At the HSE level, hexagonal CsHoS2 [P63/mmc] (remark: 4f levels left out) shows a calculated minimum vertical gap between the valence and conduction bands of 3.68 eV.

According to r²SCAN, monoclinic Ca4HgO5 [C2] has a formation energy per atom of -2.67 eV/atom.

According to r2SCAN+rVV10, a sheet of monoclinic FeC2N2S2 [C2/m] (N = 2 layers) has a maximum local spin moment of 3.511 μB.

At the r²SCAN level, hexagonal Cs2HgNiBr6 [P-6m2] shows a theoretical density of 4.94 g/cm3, an E_compound − E_competing phases of 19 meV/atom and a cohesive energy per atom of 2.67 eV/atom.

According to r²SCAN, Ca2Pt3Zn [R-3m] has a theoretical density of 11.02 g/cm3, a cohesive energy per atom of 4.76 eV/atom and an electronic density of states at the Fermi level N(EF) of 0.296 per eV per atom.

At the r²SCAN level, cubic Ce4Rh3 [I-43d] (remark: the magnetic order is undecided) shows a maximum magnetic moment on an individual atom of 0.81 μB, a volume magnetization μ0M of 0.24 T, a magnitude of the spin polarization at the Fermi level of 71 % and an energy gain of the FM state over the most stable alternative spin configuration of 3 meV per magnetic atom.

At the r²SCAN level, cubic CaCuPb3 [Pm-3m] shows a magnetic moment per atom of 0.00 μB per atom.

According to GGA-PBEsol, wurtzite GaN [P63mc] (-2% biaxial strain parallel to (0001)) (remark: doubtful) has a lattice strain perpendicular to the (0001) planes of 1.027 %.

According to r²SCAN, LaFe2P2 [I4/mmm] has a calculated band gap of 0.00 eV. When it is measured, the band gap is 0 eV (a metal, no gap).

According to GGA-PBEsol, KNbS2 [P63/mmc] has an average volume per atom of 19.5 A^3/atom. Experimentally, it has a volume of 19.65 Å³/atom (diffraction).

At the vdW-DF-cx level, La2RhI2 [P-3m1] shows a theoretical density of 6.25 g/cm3, an E_compound − E_competing phases of 58 meV/atom and an electronic density of states at the Fermi level N(EF) of 0.62 per eV per atom.

At the r²SCAN level, monoclinic Ta2V2CrOs3 [Pm] shows a maximum magnetic moment on an individual atom of 1.55 μB, a volume magnetization μ0M of 0.12 T, a magnitude of the spin polarization at the Fermi level of 27 % and an energy gain of the FM state over the most stable alternative spin configuration of 3 meV per magnetic atom.